Task: estimate the r2SCAN, from the elastic constants result for BeOs4ReW2B2 in P4/mbm, no. 127.
Answer: polycrystalline P-wave velocity V_P 5.70 km/s, transverse elastic wave velocity v_t of the polycrystalline material 3.17 km/s and Debye temperature θ_D calculated from elastic constants 457 K

Task: estimate the PBEsol+DMFT at 600 K, paramagnetic result for Cs2ZnFeO4 (cesium zinc iron oxide) in I-4, no. 82 (double counting: following, kelvin: 600).
Answer: theoretical energy gap of the paramagnetic state from dynamical mean-field theory 0.3 eV, largest screened local moment along one axis from paramagnetic DMFT 3.8 μ_B and largest single-axis instantaneous local moment from dynamical mean-field theory 3.93 μ_B

Task: estimate the PBEsol result for hcp zinc metal.
Answer: lowest q = 0 optical phonon frequency ν_opt (minus sign if imaginary) 82.94 cm⁻¹

Q: What does PET-OMAD-S (machine-learned potential) give for the Rh-Cu-Al compound RhCuAl2 in Fm-3m, no. 225?
A: The bulk modulus K is 156 GPa.

Q: What does r²SCAN give for Ta3O7F in Cmm2, no. 35?
A: The decomposition energy ΔE_d (compound minus competing phases) is 9 meV atom⁻¹.

Q: What does HSE06+D3 give for Pt6S5Br2 in Imm2, no. 44?
A: The crystal density is 9.72 g/cm³ and the decomposition energy ΔE_d (compound minus competing phases) is 195 meV atom⁻¹.

Q: What does r2SCAN+rVV10 give for CsPb2F5 in I4/mmm?
A: The net magnetization is 0.00 μB per atom.

Task: estimate the rev-vdW-DF2 result for a free-standing 2D crystal of SnSb2Te4 in R-3m, no. 166 (number of layers: 2).
Answer: cleavage energy 0.36 J/m²

Q: What does r²SCAN give for GdPd2Au2 in Cmmm?
A: The energy release (−ΔE) on reactive uptake of N2 is 1.56 eV per molecule and the first-step N2 uptake by mass is 1.0 %.

Task: estimate the HSE06 result for CsInCl2 (cesium indium chloride) in R-3m, no. 166.
Answer: theoretical smallest direct gap 3.96 eV

Task: estimate the r²SCAN result for α-barium aluminum pentafluoride (gap: HSE06, wavelength: 589, thickness: 500).
Answer: theoretical E_P at the smallest direct gap 0.00 eV

Q: What does HSE06+D3 give for chalcopyrite copper thiogallate?
A: The theoretical band-gap energy is 2.34 eV.
In the lab, it shows a band gap of 2.43 eV (chalcopyrite).

Task: estimate the PBEsol result for the Ti-Mo compound TiMo3 in P4/mmm, no. 123.
Answer: bulk modulus K 231 GPa

Q: What does PBE give for cubic double perovskite MoCaBa2O6?
A: The ΔE_f is -2.69 eV per atom.

Q: What does RPBE give for MoZrTiN3 in I4mm?
A: The theoretical band-gap energy is 0.00 eV.

Q: What does RPBE give for zincite (zinc monoxide) (biaxially strained by -0.5% in the (0001) plane)?
A: The strain energy is 0.489 meV atom⁻¹ and the average in-plane stress (σ_xx + σ_yy)/2 (tensile > 0) is -1.221 GPa.

Q: What does PBE give for a neutral interstitial Li atom in ordered ZnS0.5Se0.5 in P-4m2, no. 115 (supercell of 32 atoms)?
A: The largest displacement magnitude among host-lattice atoms is 0.105 Å.

Q: What does HSE06 give for anatase titanium(IV) oxide?
A: The theoretical smallest direct gap is 4.03 eV and the crystal density is 3.91 g/cm³.
In experiments on it, the smallest direct gap is 3.98 eV (anatase, experiment quoted from earlier work) and the density is 3.893 g/cm³ (anatase, 298 K, X-ray diffraction).

Task: estimate the PET-MAD-S 1.6+D3(BJ) (machine-learned potential) result for a sheet of WSSe in Imm2 (1 layer).
Answer: cleavage energy 0.46 J/m²

Task: estimate the PBE result for TaGaAs (tantalum gallium arsenide) in C2, no. 5 (remark: doubtful: it includes the strain energy of another functional's geometry).
Answer: ΔE_f -0.22 eV per atom

Task: estimate the a calculation of effective masses (r2SCAN on HSE06's structure, without spin-orbit coupling) result for LuCd2InS4 (lutetium cadmium indium sulfide) in P-3m1, no. 164.
Answer: average effective mass of holes with the r²SCAN functional 1.01 m₀, electron DOS mass 0.21 m₀, electron effective mass in the lightest direction 0.20 m₀, electron effective mass in the heaviest direction 0.28 m₀, energy of the next band above the CBM at the same k-point, relative to the CBM 1.76 eV and hole density-of-states effective mass 3.79 m₀

Task: estimate the rev-vdW-DF2 result for a sheet of 2H-MoTe2 in P63/mmc (4 layers).
Answer: cleavage energy 0.35 J/m²

Q: What does r²SCAN give for TlScS2 (thallium scandium sulfide) in P63/mmc, no. 194?
A: The crystal density is 5.61 g/cm³, the decomposition energy ΔE_d (compound minus competing phases) is -20 meV atom⁻¹ and the crystal binding energy relative to isolated atoms is 4.60 eV per atom.

Task: estimate the PBEsol result for MgZnTe2 in P3m1.
Answer: ΔE_f -0.59 eV per atom